formula, symmetry, measured, functional, remark, result
triclinic C16H22Cl6F2N2Sn, P-1, optical gap 4.24 eV, r2SCAN+rVV10, -, theoretical smallest direct gap 3.07 eV; theoretical electronic band gap Eg with SOC included 3.05 eV
orthorhombic In3Sr, Cmcm, -, r²SCAN, -, ε2 at 3 eV excluding the intraband (Drude) term 12; ε2 at 5 eV excluding the intraband (Drude) term 3.0
"amorphous Sn–Si–O (23.7 at.% Sn, 9.7 at.% Si and 66.7 at.% O)", -, -, r2SCAN+rVV10, a learned potential made the glass, harmonic phonon specific heat at 500 K 0.516 kJ/(kg K); harmonic phonon specific heat at 600 K 0.539 kJ/(kg K)
ZnSiO3, Pnma, -, PBE0, without LO-TO splitting, highest phonon wavenumber at q = 0 (without LO–TO splitting) 856 cm-1